crystal & symmetry & method & result & expt. \\
\hline
calcium subnitride (Ca$_2$N) & R$\bar{3}$m & PBEsol & electronic density of states near the Fermi level (within about 0.2 eV) 0.299 states/eV per atom; mean Fermi speed 4.594 10⁵ m/s; Drude plasma energy ħω_p averaged over directions 2.690 eV; ħω_p,ab 3.225 eV; intraband plasma energy for polarisation parallel to the c axis 0.952 eV; direction-averaged resistivity scaling figure of merit (ρ$_{0λ}$) 31.48 10⁻¹⁶ Ω m² & plasma energy = 2.78 eV (Drude-Lorentz fit to reflectivity) \\
Ba2InO3Cl & P4/nmm & r2SCAN+rVV10 & volumetric mass density 5.90 g/cc; decomposition energy ΔE$_d$ (compound minus competing phases) -31 meV per atom; cohesive energy per atom 5.08 eV atom⁻¹ & - \\